1. GaMoF6 (space group R-3), 600 K: r2SCAN+U κph ∥ a 4.3 W m-1 K-1, lattice contribution to the b-axis thermal conductivity 4.3 W m-1 K-1, κL,c 6.1 W m-1 K-1
2. B2 TiFe: PBE0 Ti spin moment 1.36 μ_B, Fe spin moment 2.74 μ_B
3. Mn6Fe7(001) surface (space group P-1): DFT (r2SCAN) surface energy per unit area 2.12 J/m^2
4. Ta5Sb (space group P-62m): DFT (LDA) average DOS within approximately ±0.2 eV of the Fermi level 0.868 states/eV per atom, ΔE (vs. P2/m phase) 236.6 meV atom⁻¹
5. LaSn2Sb2 (space group Cmcm): r2SCAN+rVV10 ⟨V_Bader⟩(La) 23.5 Å3, ⟨V_Bader⟩(Sn) 28.6 Å3, ⟨V_Bader⟩(Sb) 33.6 Å3
6. TiGe2F8 (space group C2/m): r2SCAN+U+rVV10 (remark: elastically unstable) crystallographic density Dx 3.67 g/cm³
7. K3AgSn3Se8 (space group P4/nbm): hybrid DFT (HSE06) calculated smallest direct band-gap energy Eg,dir 2.08 eV, calculated band gap with SOC 1.97 eV, calculated minimum direct band gap with spin-orbit coupling 1.98 eV [experiment: band gap = 1.8 eV]
8. NbNiCu2 (space group P4mm): MACE-MPA-0 (machine-learned potential) (remark: doubtful: it relaxed to a cell whose proportions differ from the given one's by over 8%) bulk elastic modulus 150 GPa
9. V3Ge on 3C-SiC(001): r2SCAN with HSE06 band edges (remark: this method failed its lab check) n-SBH 0.32 eV, p-SBH 1.91 eV
10. Gd0.5Y0.5TaO4 (space group C2/c), statistically disordered mixed crystal: hybrid DFT (HSE06) calculated band-gap energy 5.73 eV
11. TiNbSi3C5 (space group P3m1): DFT (r2SCAN) average DOS within approximately ±0.2 eV of the Fermi level 0.415 states/eV per atom
12. ScAgCd2 (space group Fm-3m), +1.6% biaxial strain in the (111) plane: WC average DOS within approximately ±0.2 eV of the Fermi level 0.470 states/eV per atom, average Fermi velocity 5.572 10⁵ m/s
13. BaZnAlF7 (space group P21/c): r2SCAN + spin-orbit coupling r2SCAN-calculated gap including spin-orbit effects 6.51 eV
14. Al2S3 (aluminum sulfide) (space group Cmc21): r2SCAN+rVV10 formation energy per atom -1.25 eV per atom [experiment: Al2S3 (P61): formation enthalpy = -724 kJ/mol, or -1.501 eV/atom (single crystal, 298 K)]
15. SrCaO2 (space group Pnma): DFT (r2SCAN) crystallographic density Dx 4.199 g/cm³, mean nearest-neighbor separation 2.349 angstrom, unit-cell parameter a 6.075 angstrom, b lattice parameter 3.508 angstrom, unit-cell parameter c 11.86 angstrom, average of the 4 shortest interatomic distances from the Ca site 2.278 angstrom
16. MgNb2Ru4Sn (space group R-3m): DFT (r2SCAN) calculated band-gap energy 0.00 eV
17. Mg2Cu2Si (space group C2/c): DFT (r2SCAN) Cu 3d PDOS at EF (states/eV/Cu atom) 0.066, Si 3p PDOS at EF (states/eV/Si atom) 0.32
18. W2Ir6SiGe3 (space group I4mm): DFT (r2SCAN) formation energy per atom -0.13 eV per atom
19. Sc2GeTe (space group P63/mmc), uniaxial [11-20] strain of +3.6%: r2SCAN+SOC mean atomic volume 23.8 Å³/atom
20. CaPtSi2 (space group Cmcm): DFT (r2SCAN) ρλ along the worst axis 28.4 ×10⁻¹⁶ Ω m²
21. IrCu6 (space group R-3m), uniaxial [0001] strain of -1%: DFT (r2SCAN) average DOS within approximately ±0.2 eV of the Fermi level 0.383 states/eV per atom, strain energy per atom 1.238 meV atom⁻¹, tension-positive uniaxial stress -3.028 GPa
22. Mg7NiSi4O16 (space group P-1): r2SCAN+U formation energy per atom -3.03 eV per atom
23. CuAu-ordered CuInS2 (space group P-4m2), Sn on In's site, in the growth that favours it most: r2SCAN with HSE06 band edges formation energy with the Fermi level at midgap 0.26 eV
24. NaAuAl2Te4 (space group I41/acd), temperature: 300: Boltzmann equation in PET-MAD, on a structure that the potential relaxed and DFT didn't mean phonon thermal conductivity κph at 300 K from the Peierls-Boltzmann equation with a learned interatomic potential 0.30 W m-1 K-1, maximum directional lattice thermal conductivity κ_lat at T = 300 K (BTE with MLIP force constants) 0.31 W m-1 K-1, lowest directional lattice thermal conductivity at 300 K from the Boltzmann transport equation with a machine-learning interatomic potential 0.29 W m-1 K-1, ratio of κL along the most conductive direction to that along the least conductive at 300 K (Boltzmann transport, ML interatomic potential) 1.07, average isotopically pure lattice thermal conductivity at 300 K (BTE, machine-learning potential) 0.30 W m-1 K-1, mean ratio of phonon linewidth to phonon frequency at 300 K from the Boltzmann equation with MLIP force constants 7.29 %
25. Ag5As (space group Cmmm): DFT (r2SCAN) C11 123 GPa, C12 87.3 GPa, C13 91.1 GPa, C22 119 GPa, C23 87.9 GPa, C33 122 GPa
26. NbWRh6 (space group P-6m2): DFT (r2SCAN) color coordinate L* 84, redness (a*) 1, b* value -4, C* 4
27. C13H13N3OS (space group P21): r2SCAN+rVV10 unsigned quadrupole coupling constant (QCC) of S 35.5 MHz, highest zero-field quadrupole resonance frequency of the S nuclei 18.9 MHz
28. RhZn3 (space group Pm-3m): DFT (r2SCAN) volume-normalized absorption cross section of a small nanosphere in water (400–700 nm) 26 μm²/μm³, volume-normalized absorption cross section of a small nanosphere in water (700–1350 nm) 4.5 μm²/μm³
29. Ca2RhIrO6 (space group C2/m), iridium-193 Mössbauer spectra: DFT (r2SCAN) Ir Mössbauer shift δ (w.r.t. Ir metal) -0.44 mm/s
30. Ba2ReO5 (space group Pnma): DFT (r2SCAN) electron band mass 3.40 m₀
31. Ir5Ga3 (space group Cmmm): DFT (r2SCAN) closest Ir–Ga contact distance 2.51 angstrom, shortest Ir–Ir bond length 2.68 angstrom
32. Zr5Zn4Si4 (space group I4/m): DFT (r2SCAN) G 75.0 GPa, E-modulus 188 GPa, Poisson's ratio (μ) 0.26, crystallographic density Dx 6.25 g/cm³, inverse volume compressibility 128 GPa, elastic anisotropy index Aᵁ 0.19